DFT results

[DFT-r2SCAN] rock-salt lanthanum arsenide: density = 5.96 g/cm³, cohesive energy = 5.24 eV/atom [measured: cohesive energy = 1039 kJ/mol (heats of formation)]
[DFT-r2SCAN] SnBrF (space group P4/nmm): density = 5.45 g/cm³, energy above competing phases = 58 meV/atom, cohesive energy = 3.40 eV/atom
[PW91] A15 trivanadium silicide (space group Pm-3n, No. 223), in the unit cell of V3Co: density of states within about 0.2 eV of the Fermi level = 1.507 states/eV per atom
[r²SCAN+D4] AsF3 (arsenic trifluoride) (space group P31c, No. 159): formation energy = -2.26 eV/atom
[r²SCAN+U] NiF3 (space group C2/c): largest atomic moment = 1.03 μB, magnetisation = 0.27 T, lead of parallel spins over the best other order = 17 meV per magnetic atom
[DFT-r2SCAN] Mg5Pb (space group R3, No. 146): formation energy = -0.01 eV/atom
[r²SCAN+U] CrO2 (chromium dioxide) (space group R-3m, No. 166): lead of parallel spins over the best other order = 5.9 meV per magnetic atom
[DFT-r2SCAN] GaGeSr6 (space group Pmm2, No. 25): volume = 44.4 Å³/atom
[DFT-PBE] IrO4Rb3 (space group Pmn2_1, No. 31): largest atomic moment = 0.65 μB, magnetisation = 0.00 T, lead of parallel spins over the best other order = -3 meV per magnetic atom
[r²SCAN+rVV10] USbP (space group P4/nmm): calculated band gap = 0.00 eV
[PET-MAD-S 1.6+D3(BJ) (machine-learned potential)] Zn3STe2 (space group I-4m2): shear modulus (Hill average) = 28.26 GPa, Young's modulus (Hill average) = 72.68 GPa, elastic constant C11 = 101.8 GPa, elastic constant C12 = 24.72 GPa, elastic constant C13 = 44.42 GPa, elastic constant C33 = 78.36 GPa
[r²SCAN+rVV10] Cu2MoTe4 (space group I-42m, No. 121): volume = 27.6 Å³/atom
[r²SCAN+rVV10] MgSe2 (space group Pnnm): mass of the electrons' large polaron = 0.492 mₑ, mass of the holes' large polaron = 0.918 mₑ, Fröhlich coupling α of the electrons = 0.72, binding of the electrons' large polaron = 26.8 meV, Fröhlich coupling α of the holes = 0.96, binding of the holes' large polaron = 35.8 meV
[DFT-PBE] Cu4TiS4 (space group Cm): volume = 19.2 Å³/atom
[r²SCAN, with polar phonons by Feynman's polaron] CdGeO3 perovskite (space group Pnma): mass of the electrons' large polaron = 0.276 mₑ, mass of the holes' large polaron = 3.602 mₑ
[PET-OMAD-S (machine-learned potential)] CsCl-type CuPd, -1.5% (110) biaxial strain: volume = 12.8 Å³/atom [measured: unstrained CuPd (Pm-3m): volume = 13.34 Å³/atom (diffraction)]